## ordered Ba₀.₅Sr₀.₅AlF₅ [C2], on the lattice of BaSrGa2F10
DFT-r2SCAN results
effective mass of electrons: 0.55 m_e

## Cu₂Y₂O₂SeS [P4mm]
DFT-r2SCAN results
largest thickness-shear coupling k²: 2.5 %
largest effective transverse piezoelectric coefficient of a clamped film: 0.40 C/m²
maximum harvesting FOM (e_31,f)²/(ε_0ε_r): 0.9 GPa

## Mg₃TeSe₂ [Cc], Mgᵢ
r2SCAN+rVV10 with HSE06 band edges results
remark: further charges may be stable
E_ZPL (hole capture, initial charge +1): 2.70 eV
mean phonon energy ħω for hole capture at q = +1: 27 meV

## Na4Yb2SiP4 [Cc]
DFT-r2SCAN results
heat of formation: -0.84 eV atom⁻¹

## K0.5Ag0.5SbO3/KTaO3 on SrTiO3(001)
a dielectric-dependent hybrid + spin-orbit coupling results
valence band offset E_v(K₀.₅Ag₀.₅SbO₃) − E_v(KTaO₃): 0.696 eV
theoretical energy gap of K₀.₅Ag₀.₅SbO₃: 1.16 eV
theoretical energy gap of KTaO₃: 3.85 eV

## PdNa₆P₂ [R3̄m]
DFT-r2SCAN results
mean Na Bader volume: 10.7 Å^3
mean Pd Bader volume: 34.9 Å^3
mean P Bader volume: 46.5 Å^3

## LaNiRhGaP [P4/nmm]
DFT-r2SCAN results
P 3p partial density of states at the Fermi level per eV per P atom: 0.37

## YVO4 [I41/amd], -1.5% biaxial strain in the (001) plane
DFT-PBEsol results
remark: without LO-TO splitting
highest-frequency Γ mode without LO–TO splitting: 920 cm^-1
measured: unstrained YVO4 (I41/amd): highest zone-centre phonon = 891 cm⁻¹ (powder, FT-Raman)

## InCuCa [P6̄2m]
DFT-r2SCAN results
plasma energy: 5.08 eV
square root of the mean-square Fermi velocity: 6.52 ×10⁵ m/s
ρλ: 13.8 ×10⁻¹⁶ Ω m²
plasma frequency along the direction where it is lowest: 4.60 eV
maximum plasma energy ħω_p: 5.93 eV
resistivity–mean free path product along the best axis: 10.2 ×10⁻¹⁶ Ω m²

## 18H-SiC [P3m1]
r2SCAN shifted to the HSE06 gap results
direct-transition absorption onset at α = 1 × 10⁴ cm⁻¹: 4.72 eV
theoretical optical absorption onset relative to E_g: 1.83 eV
direct-transition absorption onset at α = 10 × 10⁴ cm⁻¹: 5.41 eV
direct absorption coefficient at 589 nm: 0.00 per μm
ideal solar conversion efficiency of a 0.5 micron thick PV cell without phonon-assisted absorption: 0.0 %

## Rb2CdBr2Cl2 [I4/mmm]
r2SCAN+rVV10 results
m_e* (∥ ab): 0.41 m_e
electron effective mass along c: 0.68 m_e

## SnYLa₂O [P4/mmm]
DFT-r2SCAN results
volume-specific absorption cross-section σ_abs/V of a small sphere in H₂O (400–700 nm): 20 μm²/μm³
volume-specific absorption cross-section σ_abs/V of a small sphere in H₂O (700–1350 nm): 8.7 μm²/μm³

## CaSiO₃ [C2/m]
r2SCAN shifted to the HSE06 gap results
zero-frequency electronic refractive index: 1.67
electronic contribution to the dielectric constant: 2.80
refractive index at a wavelength of 589 nm: 1.69
birefringence Δn at long wavelengths: 0.007
birefringence (λ = 589 nm): 0.008
Abbe number: 68
measured: CaSiO3 (wollastonite, P-1): refractive index = 1.61 (at 589 nm, anisotropic crystal), size of the birefringence = 0.014 (at 589 nm, gamma minus alpha)

## SnIr₄Sb₃ [R3]
DFT-r2SCAN results
atomic volume: 18.7 Å^3/atom

## skippenite (Bi2Se2Te) [R-3m], Si substituting for Te, 1 in 7
r2SCAN+D3(BJ) results
substitution energy: 3.20 eV

## 2H-MoSeS [P6₃mc]
r2SCAN and r2SCAN+rVV10 results
remark: signs depend on the cell's orientation
r33^el: 4.71 pm/V
r51^el: 0.14 pm/V
r13^el: 0.06 pm/V